Computed values

Crystal	Symmetry	Case	Functional	Remark	Result	measured
Hf4Co7Ge6	Im-3m	-	r²SCAN	-	states at Fermi level with spin-orbit coupling 0.38 per eV per atom	-
olivine-type Mg2SiS4	Pnma	electrons	HSE06+SOC	-	highest power factor over relaxation time (with a coefficient of at least 100 microvolt per K, 300 K) 3.4 ×10¹⁰ W/(m K² s); highest power factor over relaxation time (with a coefficient of at least 100 microvolt per K, 600 K) 14 ×10¹⁰ W/(m K² s)	-
calcium magnesium selenide CaMgSe2	Cmcm, no. 63	-	r²SCAN+rVV10	-	mean electron mass 0.47 electron masses	-
intermetallic Ca5Au4Pb	P4/mmm, no. 123	-	WC	doubtful: it includes the strain energy of another functional's geometry	energy of formation -0.71 eV per atom	-
yttrium gallium oxide Y3GaO6	Cmc21, no. 36	-1% isotropic strain within the (001) plane	GGA-PBEsol	-	calculated band gap 3.83 eV	unstrained Y3GaO6 (Cmc21): band gap = 5.49 eV (powder, UV-visible absorption)
intermetallic La7In	Fm-3m, no. 225	-	GGA-PBEsol	-	lowest optical phonon at the zone centre (negative if imaginary) 24.07 cm⁻¹	-
nickel gallium tin oxide Ni16GaSn15O48	R3, no. 146	-	r²SCAN+U	-	energy of formation -1.61 eV per atom	-
intermetallic Sr3Zn2Sn7	Cmmm, no. 65	-	r²SCAN	-	density 6.06 g/cm³	-
La2S2Se	Immm, no. 71	-	HSE06	-	electronic permittivity 5.00; refractive index 2.24; birefringence 0.125; reflectance below the gap 0.146; electronic polarisability 22.5 Å³ per formula unit	-
NaBa3MoO6	C2/c	-	r²SCAN+U	-	mean Bader charge (Na) 0.86 e; mean Bader charge (Ba) 1.54 e; mean Bader charge (Mo) 2.57 e; mean Bader charge (O) -1.34 e	-
hafnium rhodium boride HfRh3B	Pm-3m, no. 221	-	r²SCAN	-	vibrational free energy (50 K) 43 meV/atom; vibrational free energy (100 K) 39 meV/atom; vibrational free energy (200 K) 20 meV/atom; vibrational free energy (298 K) -8 meV/atom; vibrational free energy (600 K) -134 meV/atom; vibrational free energy (1000 K) -359 meV/atom	-
AgCdNaSSe	P3m1, no. 156	-1.5% uniaxial strain parallel to [1-100]	CHGNet 0.3.0 (machine-learned potential)	-	volume 23.7 Å³ per atom	-